Computed values

CaPt2GaPb (P4/nmm) (-0.8% biaxial strain in the (001) plane) was studied in optB88-vdW, where its density of states within about 0.2 eV of the Fermi energy equals 0.495 states/eV per atom.
trihafnium tetranitride (Hf3N4) (Pnma) was studied in PET-MAD-S 1.6+D3(BJ) (machine-learned potential), where its formation energy per atom equals -1.97 eV/atom.
C3 Cl5 Gd6 (C2/m) was studied in r²SCAN, where its net spin moment equals 0.00 μ_B/atom.
Within r²SCAN, Co5RhGa6 intermetallic (Cmmm) is found to have an on-site magnetic moment m_Rh of -0.06 μ_B.
Sc4C2SbTe (P-6m2) was studied in r²SCAN, where its density of states within about 0.2 eV of the Fermi energy equals 0.285 states/eV per atom.
Mn2Pt5Cu intermetallic (I4/mmm) was studied in r²SCAN, where its stiffness matrix element C11 equals 360 GPa, its stiffness matrix element C12 equals 115 GPa, its stiffness matrix element C13 equals 173 GPa, its stiffness matrix element C33 equals 294 GPa, its stiffness matrix element C44 equals 119 GPa and its stiffness matrix element C66 equals 69.5 GPa.
Within HSE, YPd intermetallic (Cmcm) (cell parameters taken from YCu) is found to have a vt (polycrystal) of 2.068 km s⁻¹ and a Debye temperature from elastic wave velocities of 246.8 K.
The (100) surface of Ba3GaS4Br (Pnma) (ending in Br over S) was studied in r2SCAN+rVV10, where its filled surface-state level above Ev equals 0.66 eV, its bulk CBM minus lowest unoccupied surface-state energy equals 0.27 eV and its azimuthally averaged tensile surface stress equals -0.3 N/m.
CsKPbF6 (P3m1) (-1% biaxial strain in the (0001) plane) was studied in HSE06+BSE, where its exciton binding energy (lowest direct state) equals 2.790 eV, its spectral position of the lowest-energy bright exciton equals 3.410 eV and its 589 nm refractive index with excitonic contributions included equals 1.651.
Within r²SCAN, NiCuZn2 intermetallic (Pmmn) is found to have an ε′(633 nm) of -6.4 and an optical dielectric constant (imaginary part, 633 nm) of 12.
Within r²SCAN, IrPd3B2 (iridium palladium boride) (C2/m) is found to have a K0 of 197 GPa.
F8 O2 V2 Zn1 (P-1) was studied in r2SCAN+rVV10, where its stiffness matrix element C44 equals 11.9 GPa, its stiffness matrix element C55 equals 6.0 GPa, its stiffness matrix element C66 equals 32.2 GPa, its stiffness matrix element C14 equals 3.3 GPa, its stiffness matrix element C15 equals 0.4 GPa and its stiffness matrix element C16 equals -7.4 GPa.
Within r²SCAN, I6 Mo1 O18 Rb2 (R-3) is found to have a formation energy per atom of -0.74 eV/atom.
Al2 Ge1 O7 Sr2 (P2_1) was studied in r²SCAN, where its hole effective mass at 7 degrees from the crystallographic a direction equals 4.2 mₑ, its effective mass of holes in the b direction equals 6.5 mₑ and its effective mass of holes at 7° to the ab-plane normal equals 37 mₑ.
Cl2 Hg1 O2 Pb2 (C2/m) (+2.4% biaxial (010) strain at constant perpendicular cell length) was studied in rev-vdW-DF2, where its median of the optical transition energies equals 5.812 eV, its elastic strain energy equals 4.620 meV per atom and its mean biaxial stress (tension positive) equals 1.526 GPa.
Ta2Se (tantalum selenide) (P4/nmm) was studied in HSE06+D3(BJ), where its calculated band gap equals 0.00 eV. In the lab, it shows a band gap of 0 eV (a metal, no gap).
CH3N3O2Se (P-1) (2 GPa) was studied in rVV10, where its calculated band gap equals 2.93 eV.
Cu1 F1 Se1 (C2/m) was studied in r2SCAN+rVV10, where its average self-force constant of Cu equals 119 N/m, its average self-force constant of Se equals 130 N/m and its average self-force constant of F equals 68 N/m.
Within TPSS, titanium mononitride (TiN) (P6_3/mmc) is found to have a V/N of 11.3 Å^3/atom. In experiments on TiN (Fm-3m), the volume is 9.51 Å³/atom (diffraction).
Within r²SCAN, LaPdGa2 intermetallic (Cmmm) is found to have a resistivity × MFP, worst axis of 44.9 ×10⁻¹⁶ Ω m².
Within r²SCAN, V2GaN (vanadium gallium nitride) (R-3m) is found to have a width of the hyperbolic region of 0.00 eV and a mean imaginary dielectric constant ε₂ due to interband transitions at wavelengths of 800 to 2500 nm of 43.
NbIr3In2 intermetallic (P4/mmm) was studied in r²SCAN, where its density of states at the Fermi level with spin-orbit coupling equals 0.53 per eV per atom.
Y4RuSe3 (yttrium ruthenium selenide) (Cmmm) was studied in r²SCAN, where its average Bader charge of Y equals 1.70 e, its average Bader charge of Ru equals -2.32 e and its average Bader charge of Se equals -1.50 e.
Pt2Cu4Al intermetallic (C2/m) was studied in r²SCAN, where its density of states within about 0.2 eV of the Fermi energy equals 0.325 states/eV per atom.